First-principles data

Formula & Space group & System & Functional & Remark & Result & experiment \\
\hline
Ir$_{6}$CuGa$_{5}$ intermetallic & Cmmm, no. 65 & - & r2SCAN meta-GGA & - & unscreened plasma energy of free electrons 5.22 eV; least unscreened plasma energy over polarisations 5.01 eV; lowest plasmon 20.18 eV; sunlight absorbed by an opaque piece 46 %; daylight through a 10 nm film 28 %; width of hyperbolic range 0.00 eV & - \\
CrTa2Se4 & C2/m & - & r2SCAN meta-GGA & - & log moment slope with log volume 0.67; hydrostatic bulk modulus 81.8 GPa & - \\
YAg$_{5}$Al$_{2}$ intermetallic & Immm, no. 71 & - & r2SCAN meta-GGA & - & states at the Fermi level 0.38 per eV per atom & - \\
HfTi$_{2}$Al$_{2}$ intermetallic & - & (100)-cut slab, ~7 Å thick, indexed on the ordered crystal's axes, outermost Al replaced by Mg & DFT-LDA & - & largest spin moment on one atom 0.001 μB & - \\
magnesium zinc oxide (MgZn$_{2}$O$_{3}$) & I$\bar{4}$m2, no. 119 & (110) in-plane biaxial strain of -2.25% & HSE06 hybrid DFT & - & calculated band gap 3.16 eV & MgZn2O3 (alloy, P63mc): band gap = 3.99 eV (film, optical transmission) \\
BaCr2Te4 & P-1 & - & r2SCAN meta-GGA & - & energy of formation -0.91 eV/atom & - \\
V$_{4}$Mo$_{3}$Sn intermetallic & P4/mmm, no. 123 & - & r2SCAN meta-GGA & - & colour CIELAB (L*) 80; colour CIELAB (a*) 1; colour CIELAB (b*) 0.00; colour CIELAB (C*) 1 & - \\
Y2ScAg2 & P4/mbm & - & r2SCAN meta-GGA & - & states at the Fermi level per eV per atom of its element (Y 4d) 1.15; states at the Fermi level per eV per atom of its element (Sc 3d) 1.33; states at the Fermi level per eV per atom of its element (Ag 4d) 0.042 & - \\
cesium silver telluride (CsAgTe) & P$\bar{6}$m2, no. 187 & - & r2SCAN+rVV10 & - & distance to the next valence band 0.00 eV & - \\
Mo2N & P-31m & - & LAK & - & density of states within about 0.2 eV of the Fermi level 0.609 states/eV per atom & - \\
Fr4ICl3 & Cmmm & - & r2SCAN+rVV10 & - & hole mass (along c) 1.6 m_e; hole mass (along a) 9.9 m_e; hole mass (along b) 41 m_e & - \\
POCl$_{3}$ & Pmn2$_{1}$, no. 31 & - & r2SCAN+D3(BJ) & doubtful & hole mass (harmonic mean over directions) 2.563 m_e & - \\